DFT results

Q: What does DD-r2SCANH with spin-orbit coupling give for YOI [P4/nmm]?
A: The calculated band gap is 5.02 eV.

Task: estimate the r2SCAN+rVV10 result for Li2ZnBr4 (lithium tetrabromozincate) [Pmn21].
Answer: energy above competing phases 13 meV/atom

Task: estimate the PBE+rVV10L result for B11 TiAg [P4/nmm] (+3% biaxial strain in the (001) plane).
Answer: volume 17.6 Å³/atom
In the lab, unstrained TiAg (P4/mmm) shows a volume of 17.17 Å³/atom (diffraction).

Task: estimate the r2SCAN+rVV10 result for CrCl2 (chromous chloride) [C2/m].
Answer: density 3.03 g/cm³, energy above competing phases -31 meV/atom and cohesive energy 3.57 eV/atom
Experimentally, CrCl2 (Pnnm) has a cohesive energy of 3.58 eV per atom (heats of formation). Experimentally, CrCl2 (orthorhombic, Pnnm) has a density of 2.878 g/cm³.

Q: What does r2SCAN give for Pd4SbTe7 [P3m1]?
A: The net moment is 0.00 μB/atom.

Q: What does r2SCAN give for CoGeNb4 [P4/mcc]?
A: The net moment is 0.00 μB/atom.

Q: What does r2SCAN give for PdP3 (palladium triphosphide) [Im-3]?
A: The bulk modulus is 115 GPa.

Q: What does r2SCAN+rVV10 give for AsGeH3O6 [P63]?
A: The net moment is 0.00 μB/atom.